## NbFeSb (F-43m, Z = 4, polycrystal, X-ray diffraction)
Lab-measured results
cell volume V: 211 Å³, or 17.58 Å³ per atom

## TbGa2 (P6/mmm, Z = 1, diffraction)
Lab-measured results
cell volume V: 62.83 Å³, or 20.94 Å³ per atom

## Al8C3N4 (R3m, hexagonal axes, Z = 3, diffraction)
Lab-measured results
cell volume V: 491.8 Å³, or 10.93 Å³ per atom

## Nd2S3O12 (C2/c, Z = 4, diffraction)
Lab-measured results
cell volume V: 941.6 Å³, or 13.85 Å³ per atom

## C8H12CrN2O2S2 (P-1, Z = 1, 121 K, diffraction)
Lab-measured results
cell volume V: 320.4 Å³, or 11.87 Å³ per atom

## LaFeO3 (Pnma, Z = 4, 275 K, diffraction)
Lab-measured results
cell volume V: 242.7 Å³, or 12.14 Å³ per atom

## EuSi2 (I41/amd, Z = 4, diffraction)
Lab-measured results
cell volume V: 252.9 Å³, or 21.07 Å³ per atom

## CdAl2Se4 (spinel, Fd-3m, Z = 8, phase made at 4.5 GPa and 400 C)
Lab-measured results
cell volume V: 1249 Å³, or 22.31 Å³ per atom